r2SCAN meta-GGA run on Fe₃Al₄Ge in P4/nmm, tetragonal finished: cell volume per atom = 12.5 A^3/atom
r2SCAN meta-GGA run on Y3SiN2 in P63/mmc finished: cell volume per atom = 17.5 A^3/atom
r2SCAN meta-GGA run on Ag₂MgMnO₄ in P2/c, monoclinic finished: cell volume per atom = 11.8 A^3/atom
HSE06 hybrid DFT run on SrRhGeSi₂ in I4mm, tetragonal finished: cell volume per atom = 18.6 A^3/atom
r2SCAN+D3(BJ) run on Na₅CuSb₂ in R3̄m, rhombohedral finished: cell volume per atom = 25.6 A^3/atom
PET-OMat-S (machine-learned potential) run on CrZn₁₂ in Im3̄, cubic (remark: not the ground state) finished: cell volume per atom = 15.5 A^3/atom
r2SCAN+rVV10 run on GdAuSnTe₃ in Cmcm, orthorhombic finished: cell volume per atom = 29.0 A^3/atom
GFN1-xTB (tight binding) run on zinc-blende indium(III) phosphide in F4̄3m, cubic finished: cell volume per atom = 26.7 A^3/atom [measured: volume = 25.41 Å³/atom (diffraction)]
PET-OMat-S (machine-learned potential) run on ordered Ga₀.₆Al₀.₄Sb in I4̄m2, tetragonal finished: cell volume per atom = 30.1 A^3/atom
r2SCANh run on huntite-type neodymium aluminum borate finished: cell volume per atom = 9.1 A^3/atom
Stillinger-Weber (force field) run on Zn3S2Se in R3m, +4.5% biaxial strain in the (0001) plane finished: cell volume per atom = 21.9 A^3/atom
r2SCAN meta-GGA run on PaPS in I4/mmm finished: cell volume per atom = 19.4 A^3/atom
HSE06 hybrid DFT run on Ga₃AlPN₃ in Pm, monoclinic finished: cell volume per atom = 13.1 A^3/atom
r2SCAN meta-GGA run on Cs3HgF6 in P21/c finished: cell volume per atom = 23.5 A^3/atom
r2SCAN meta-GGA run on Eu₃CaMg₂ in P4/mmm, tetragonal finished: cell volume per atom = 36.9 A^3/atom
r2SCAN meta-GGA run on Ca3Nb4O12F2 in R-3m finished: cell volume per atom = 13.5 A^3/atom [measured: Ca3Nb4O12F2 (P4332): volume = 13.59 Å³/atom (diffraction)]